DFT results

r2SCAN+rVV10 predicts that Bi6 Ga1 In8 (R-3, no. 148) has a ρ × λ (worst axis) of 29.5 ×10⁻¹⁶ Ω m².
BEEF-vdW gives Vac_{Pt}^{×} (site 1 of 4) in Pd2 Pt9 Ti1 (P4/mmm, no. 123) (pure-element reservoirs, 24-atom supercell) (remark: doubtful: it includes the strain energy of another functional's geometry) a formation energy E_f of 1.17 eV.
r²SCAN gives BaBPO5 (barium borophosphate) (P3121, no. 152) a high-frequency relative permittivity of 2.76, an ionic dielectric constant ε_ion of 5.05, an optical refractive index of 1.66, a birefringence of 0.029, a sub-bandgap reflectance of 0.062 and an electronic polarisability of 9.09 Å³ per formula unit.
When SrSi (Cmcm) is measured, the formation enthalpy is -103.4 kJ/mol (powder, 298 K, Knudsen effusion mass spectrometry and weight loss). r²SCAN predicts that CrB-type SrSi (Cmcm) has a formation energy from the elements of -0.55 eV per atom.
r²SCAN gives the (100) surface of Cu7Ge (Fm-3m) (ending in Cu3Ge over 4 Cu and, on the other side, ending in 4 Cu over Cu3Ge) an averaged surface energy E_surf of 1.51 J/m2 and a directionally averaged mean tensile surface stress f of 1.6 N/m.
In the lab, Mo2C (Pbcn) shows a formation enthalpy of -52.3 kJ/mol (orthorhombic, 298 K). BLYP gives orthorhombic dimolybdenum carbide a formation energy from the elements of -0.07 eV per atom.
GGA-PBEsol predicts that Sn_{Sb} in Mg1 P2 Pt7 Sb2 (C2/m, no. 12) (sublattice concentration 1/8) has a substitutional energy of -0.01 eV.
r2SCAN with HSE06 band edges predicts that S_{N} in Hf2 N2 S1 (P-3m1, no. 164) (Δμ at the growth limit of lowest defect ΔH_f) has a defect formation energy of the +1 charge state for E_F at the valence band edge of 0.72 eV and a defect formation energy of the 0 charge state for E_F at the valence band edge of 2.47 eV.
optB88-vdW predicts that PtCu15 (P-6m2) (remark: doubtful: it includes the strain energy of another functional's geometry) has a formation energy from the elements of 0.00 eV per atom.
r²SCAN gives Ce6 Ge1 Mg23 (Fm-3m, no. 225) an elastic stiffness C11 of 57.6 GPa, an elastic stiffness C12 of 29.7 GPa and an elastic stiffness C44 of 30.4 GPa.
r²SCAN gives Ga1 Rh1 Sn1 (F-43m, no. 216) an absorption cross section per unit volume of a small sphere in water from 400 to 700 nm of 21 μm²/μm³ and an absorption cross section per unit volume of a small sphere in water from 700 to 1350 nm of 4.9 μm²/μm³.
r²SCAN gives TaPd12Au3 (P4/mmm) a plasma frequency of 3.91 eV, an rms Fermi velocity ⟨v_F²⟩^(1/2) of 3.50 ×10⁵ m/s, a ρλ of 14.0 ×10⁻¹⁶ Ω m², a smallest principal plasma frequency of 3.30 eV, a largest principal value of ω_p of 4.19 eV and a ρ_0λ along the best axis of 12.3 ×10⁻¹⁶ Ω m².